{"formula": "2H-WSe2", "sg": "P63/mmc", "case": "+5.4% shear strain between [11-20] and [0001]", "xc": "PBEsol on HSE06 bands + SOC", "isotropically averaged electron mobility μe at room temperature [cm2/V·s]": 204.0, "one-third of the trace of the hole mobility tensor at room temperature [cm2/V·s]": 433.9, "expt.": "WSe2 (P63/mmc): hole mobility 80 cm²/(V s) (1e+16 carriers per cm³, 295 K, Hall mobility, Hall coefficient and conductivity); unstrained WSe2 (P63/mmc): electron mobility 100 cm²/(V s)"}